DFT-r2SCAN predicts that orthorhombic perovskite lanthanum yttriate has an a of 6.089 Å, a lattice parameter b of 8.527 Å, a c of 5.884 Å, a density of 5.996 g/cm^3, a mean nearest-neighbor separation of 2.277 Å and a minimum distance from La to its nearest neighbors of 2.366 Å. Experimentally, LaYO3 (Pnma) has a = 5.89, b = 6.086, c = 8.511 Å (orthorhombic perovskite, Pbnm setting, on the paper's own axes). PBE0 predicts that rock-salt calcium monoselenide has an a of 5.945 Å. As measured, it has a = 5.91 Å (rocksalt). HSE06+D3 predicts that W$_{2}$TiS$_{5}$Te [Cm] (-0.5% (001) biaxial strain) has an a of 15.98 Å, a lattice parameter b of 3.231 Å, a c of 7.487 Å, a density of 6.586 g/cm^3, a mean nearest-neighbor separation of 2.413 Å and a minimum distance from Te to its nearest neighbors of 2.710 Å. SCAN gives Na$_{2}$O$_{2}$ (disodium peroxide) [P-62m] an a of 6.122 Å and a c of 4.405 Å. Measurements on it find a = 6.22, c = 4.47 Å (hexagonal). DFT-r2SCAN gives Sc$_{3}$Fe$_{2}$Cu [P4/mmm] an a of 3.160 Å, a c of 9.406 Å, a density of 5.482 g/cm^3, a mean nearest-neighbor separation of 2.684 Å and an average bond length from Sc to its 13 closest atoms of 2.879 Å. AM05 predicts that LaPO$_{4}$ (lanthanum(III) phosphate) [P2$_{1}$/c] has an a of 6.474 Å, a lattice parameter b of 7.093 Å, a c of 8.250 Å and a β of 125.96 °. In the lab, LaPO4 (P21/c) shows a = 6.839, b = 7.075, c = 6.508 Å (monazite, P21/n setting, powder XRD, on the paper's own axes). r2SCAN+D3(BJ) predicts that C$_{10}$H$_{12}$N$_{2}$O$_{8}$S$_{2}$ [P-1] has an a of 6.820 Å, a lattice parameter b of 6.901 Å, a c of 7.881 Å, a density of 1.698 g/cm^3 and a mean nearest-neighbor separation of 1.185 Å. DFT-r2SCAN predicts that Pd$_{4}$Ag$_{3}$ [Immm] has an a of 2.796 Å, a lattice parameter b of 4.024 Å, a c of 19.71 Å, a density of 11.22 g/cm^3, a mean nearest-neighbor separation of 2.790 Å and an average bond length from Ag to its 12 closest atoms of 2.821 Å. DFT-r2SCAN predicts that In$_{3}$Al$_{2}$N$_{3}$As$_{2}$ [Cm] has an a of 12.29 Å, a lattice parameter b of 3.654 Å and a c of 9.212 Å. DFT-r2SCAN gives a substitutional Sn impurity at the Si site in Mn5Si3-type Y$_{5}$Si$_{3}$ (1 out of 12) an a of 8.497 Å, a c of 6.417 Å, a ⟨d⟩ from the doped site to its 11 NNs of 3.273 Å and a change in average atomic volume of 1.300 %. DFT-HSE06 gives Zn$_{2}$Ge$_{2}$P$_{3}$Sb [C2] an a of 12.37 Å, a lattice parameter b of 5.619 Å, a c of 5.663 Å, a density of 4.628 g/cm^3, a mean nearest-neighbor separation of 2.384 Å and a conventional unit-cell parameter β of 116.5 °. DFT-PBEsol gives AsTe [Fm-3m] an a of 5.851 Å, a density of 6.716 g/cm^3, a mean nearest-neighbor separation of 2.926 Å and an average bond length from As to its 6 closest atoms of 2.926 Å.